DFT results

brookite (TiO₂), pair of O_Ti and Ti_O antisite defects, charge: 0
functional: r²SCAN
remark: ends as another defect, in which an exchanged atom lies far from the site that it was given
formation energy of a pair of neighbouring anti-site defects: 11.12 eV

Rb₂MoBr₂F₄ (I4/mmm)
functional: r2SCAN+U+rVV10
⟨μ_spin(Mo)⟩ including induced moments: 2 μB

C₆H₆O₇ (P2₁2₁2₁), at 2 GPa
functional: r2SCAN+rVV10
m_h* (harmonic average over directions): 7.832 m0

(2 0 1̄) Al₄TiO₈ surface (C2/m)
functional: r²SCAN
surface energy σ: 1.1 J m-2

monoclinic Pt₆Si₅(001)/hexagonal SrAgP(101̄0)
functional: r2SCAN+rVV10
remark: this method failed a lab check: work of separation
work per unit area to separate the interface into two free surfaces: 1.56 J m-2

InGa3N4 (R3m)
functional: B3LYP
calculated minimum direct band gap: 2.121 eV
experiment: In0.25Ga0.75N (alloy, wurtzite, P63mc): band gap = 2.71 eV (film, spectroscopic ellipsometry)

Ca₇HfN₆ (Ibam)
functional: r²SCAN
elastic constant C11: 189 GPa
elastic constant C12: 42.6 GPa
elastic constant C13: 49.9 GPa
elastic constant C22: 178 GPa
elastic constant C23: 62.8 GPa
elastic constant C33: 108 GPa

Cu₃ZnBeO₅ (P4₂mc)
functional: HSE
average volume per atom: 10 A^3/atom

Nb₃SBr₇ (P3m1), sulfur monovacancy (V_S)
functional: r2SCAN+rVV10 with HSE06 band edges
donor level (+1/0) above E_v: 0.48 eV
donor level (+1/0) below E_c: 1.12 eV

V₃CrMn (Cmcm)
functional: r²SCAN
average volume per atom: 13 A^3/atom

C₁₂H₁₆F₄O₄ (P1̄)
functional: r2SCAN+rVV10 shifted to the HSE06 gap
threshold energy for direct absorption of 1 per micrometer: 6.86 eV
calculated onset–gap separation (E_onset − E_gap): 0.07 eV
threshold energy for direct absorption of 10 per micrometer: 7.66 eV
direct optical absorption coefficient α at λ = 589 nm: 0.00 per μm
maximum theoretical PV efficiency for a 0.5-micrometer-thick absorber (direct absorption only): 0.0 %

B3 BeSe
functional: PBEsol, with HSE06's band energies
acoustic scattering fraction of the p-type resistivity ρ_ac/ρ (nearest 5%): 25 %
momentum relaxation time τ_m for holes: 84 fs
μ_h (best axis, full matrix elements): 260 cm²/Vs
thermopower magnitude at a hole density of 10¹⁸ cm⁻³ from the same model: 430 μV/K
HSE06 valence-band density-of-states mass: 0.90 m0
weighted hole mobility μ(m*_DOS/m_e)^(3/2): 220 cm²/Vs

BaZrN₂ (P4/nmm), for T = 300 K
functional: r²SCAN
κ_ph ∥ a: 5.7 W/(m·K)
LTC along the b-axis: 5.7 W/(m·K)
LTC along the c-axis: 3.2 W/(m·K)

Si2ON2 (Cmc21), Mg on Si's site
functional: r2SCAN with HSE06 band edges
E_ZPL (electron capture, initial charge -1): 4.09 eV
Franck-Condon shift d_FC for capture of an electron by a center of charge -1: 1.03 eV
mean phonon energy ħω for electron capture at q = -1: 96 meV
Huang–Rhys factor S (lower bound, electron capture, q = -1): 10.8
classical ΔE_b for nonradiative electron capture at charge -1: 2.26 eV
luminescence band maximum for radiative capture of an electron by the defect with charge -1: 3.06 eV

ReCo₅ (Pmmn)
functional: r²SCAN
remark: the magnetic order is undecided
maximum local moment m_max: 1.65 μB
saturation magnetization: 1.16 T
unsigned degree of spin polarisation at E_F: 40 %
energy of the lowest non-ferromagnetic order relative to the ferromagnetic state: 3 meV per magnetic atom

Zr₃Ti₃GaSb₂ (P6̄2m), antimony-site lead (Pb_Sb), substituted fraction x = 1/6
functional: r²SCAN
DOS near E_F (about ±0.4 eV): 0.575 states/eV per atom